DFT results

At the HSE06 level, Np₂PdRbS₄ [Cmcm] shows a calculated bandgap energy of 0.00 eV.
According to PBEsol+SOC, Hf₃InTi₂ [Cmmm] has a density of states N(E) averaged over approximately E_F ± 0.2 eV of 1.255 states/eV per atom.
According to r2SCAN, Be₃Rb₂Se₄ [Ibam] has a hole mass along the a-axis of 0.98 m_0, an effective mass of holes in the b direction of 1.3 m_0 and a m*_h,∥c of 8.1 m_0.
At the vdW-DF-C09 level, a calcium substitutional on tantalum (site 1 of 2) in 4Hb-S₂Ta (sublattice concentration 1/12) (remark: doubtful: it includes the strain energy of another functional's geometry) shows a substitutional energy of 0.40 eV.
At the r2SCAN+rVV10 level, a neutral As vacancy in Sr3AlAs3 [Cmce] (site 8f at 0 0.21 0.4, As-rich) shows a formation enthalpy of 3.65 eV.
According to r2SCAN+rVV10, the SiO₂ (011̄1) [P3₂21]/La₂SiO₅ (010) [P2₁/c] interface has a minimum distance across the interface d_min of 1.67 Å.
According to r2SCAN+U, Ac₃FeGa₂O₉ [P3̄m1] has an effective mass of holes in the a–b plane of 0.99 m_0 and a m*_h,∥c of 1.2 m_0.
At the r2SCAN+rVV10 level, LiRbS₃U [Cmcm] shows an electron occupation of the 4p subshell per rubidium atom of 6.0, a Rb 4p-band center vs. VBM (occupied states) of -11.01 eV, an electron occupation of the 6d subshell per uranium atom of 2.4, an electron occupation of the 5f subshell per uranium atom of 2.9, a U 5f-band center vs. VBM (occupied states) of -0.78 eV and an electron occupation of the 3p subshell per sulfur atom of 4.7.
At the r2SCAN level, Sr2Pd5Sn3 [Ibam] shows a principal EFG component V_zz at the Sr site of -0.41 ×10²¹ V/m², a strontium electric field gradient (EFG) asymmetry parameter of 1, a magnitude of the Sr quadrupole coupling constant of 3.04 MHz and a highest Sr NQR frequency of 0.462 MHz.
According to r2SCAN, CoFe₄O₈Zn [F4̄3m] (remark: the magnetic order is undecided) has a magnetization M of 0.00 μB/atom. When Co0.5Zn0.5Fe2O4 (alloy, Fd-3m) is measured, the saturation moment per atom is 0.8286 μB (nanostructure, 4 K, VSM to 10 T).
According to r2SCAN with HSE06 band edges, TaRh3 on 3C-SiC(110) (remark: this method failed its lab check) has an n-type Schottky barrier of 0.79 eV and a p-type Schottky barrier of 1.43 eV.
According to HSE06, Ag₂BeGeSe₄ [I4̄2m] has a formation enthalpy of -0.39 eV atom⁻¹.